With r²SCAN, we obtain for tetragonal PtLiH2 [P4/mmm, tetragonal] a volume of 8.8 Å³/atom.
With LDA, we obtain for trigonal Bi2Mg2Ba [P-3m1, trigonal] a volume of 32.3 Å³/atom. In the lab, it shows a volume of 33.63 Å³/atom (diffraction).
With r²SCAN, we obtain for orthorhombic Au4Ca2Ba [Immm, orthorhombic] a volume of 26.6 Å³/atom.
Calculations on rhombohedral InNaSe2 [R-3m, rhombohedral] with PBE yield a volume of 24.9 Å³/atom. As measured, InNaSe2 (R-3m) has a volume of 23.79 Å³/atom (diffraction).
Calculations on Ni2In-type CoMnSi [P63/mmc, hexagonal] with r²SCAN+rVV10 yield a volume of 11.5 Å³/atom. When CoMnSi (Pnma) is measured, the volume is 12.34 Å³/atom (diffraction).
With PBEsol, we obtain for hexagonal NbMnC2 [P63/mmc, hexagonal] a volume of 9.5 Å³/atom.
Calculations on trigonal AlIn2N3 [P-3m1, trigonal] with PBEsol yield a volume of 11.1 Å³/atom.
With PBE+D3, we obtain for fcc Cu (uniaxially strained by +2% along [111]) a volume of 11.4 Å³/atom. When unstrained Cu (Fm-3m) is measured, the volume is 11.49 Å³/atom (180 K, diffraction).
Calculations on Mg3Sb2 [P-3m1] (-1% uniaxial strain along [11-20]) with r²SCAN yield a volume of 26.1 Å³/atom. Experiment gives unstrained Mg3Sb2 (P-3m1) a volume of 26.18 Å³/atom (diffraction).
Calculations on hexagonal MnTiAs [P-62m, hexagonal] with r²SCAN+rVV10 yield a volume of 14.5 Å³/atom.
Calculations on hexagonal GaMgY [P-62m, hexagonal] with r²SCAN yield a volume of 22.5 Å³/atom. Experimentally, it has a volume of 22.47 Å³/atom (293 K, diffraction).
Calculations on Li2ScTl [P4/nmm] with r²SCAN yield a volume of 20.2 Å³/atom.